Formula; Symmetry; System; lab value; Theory; Calculated band gap [eV]
stannite-type CZGeS; -; -; band gap = 2.25 eV (stannite, 300 K, direct); HSE06; 1.67
LiYbAlF₆; No. 163; -; -; HSE06; 2.95
manganous chloride (MnCl₂); No. 164; -; -; r²SCAN+U+rVV10; 3.91
SrHfN2; P4/nmm; -; -; HSE06; 2.60
Rb2SrSn2S4; C2/m; -; -; evGW0@PBEsol; 1.83
C10H20O3S2; P-1; -; -; HSE06; 5.71
LiCl; P63mc; -; LiCl (Fm-3m): band gap = 9.4 eV; GW (G₀W₀@r²SCAN); 9.38
Pb₂(BO₃)F; No. 176; -; -; HSE06; 4.43
Sn₂Ge₇Si₃; No. 156; +3% [11̄00]/[112̄0] shear strain; -; SG4; 0.00
Zr₂TaFe; No. 99; -; -; r2SCAN; 0.00
beta-gallium monoselenide; No. 194; -; band gap = 2.01 eV (295 K, photoluminescence peak); r²SCAN+D3(BJ); 1.50
BaMgZnP₂; No. 156; -; -; HSE06; 1.55
YRuO4; P21/c; -; -; HSE06; 1.89
ScSb2; P4/nmm; -; -; HSE06; 0.00
CeCu₂Si₂; No. 139; (100)-oriented surface, 8.1 Å thick film; bulk CeCu2Si2 (I4/mmm): band gap = 0 eV (a metal, no gap); HSE06; 0.00
ScInO3; Pmn21; -; -; evGW0@r²SCAN; 3.76
Hf₁₅SiO₃₂; No. 1; -; -; HSE06; 6.06
TaTiPtAl3; P63mc; -; -; PBEsol; 0.00
TiCoNiZn; No. 216; (110)-oriented surface, 6.1 Å thick film; -; HISS; 0.00
RbK₃(O₂)₄; No. 139; -; -; HSE06; 2.14
AgTaS₂; No. 194; -; -; HSE06; 0.00
Ti5ZnGa2; I4/mmm; (100) surface, 9.9 Å film; -; PBEsol; 0.00
InAl₂AsP₂; No. 36; -; -; HSE06; 2.29
C₂H₁₂B₂N₂; No. 14; external pressure of 2 GPa; -; rVV10; 6.05
Hf₃S₄Te₂; No. 164; -; -; HSE06+D3(BJ); 0.00
Sr₂Mg₆IrPd; No. 225; -; -; r2SCAN; 0.00
ZrTiSbAs; No. 164; -; -; r2SCAN; 0.00
wolframite indium orthoniobate; -; -; -; optB86b-vdW; 3.21
calcium pyrovanadate (Ca₂V₂O₇); No. 12; -; Ca2V2O7 (P-1): band gap = 2.67 eV (powder, UV-visible absorption edge); r2SCAN; 3.61
BaSi₆N₈; No. 44; -; -; r²SCAN+rVV10; 3.74
hexagonal YFO; No. 194; -; YFeO3 (Pnma): band gap = 2.6 eV (n-type); GW (G₀W₀@r²SCAN); 2.35
BaSnTeO6; P-31c; -; -; HSE06; 4.62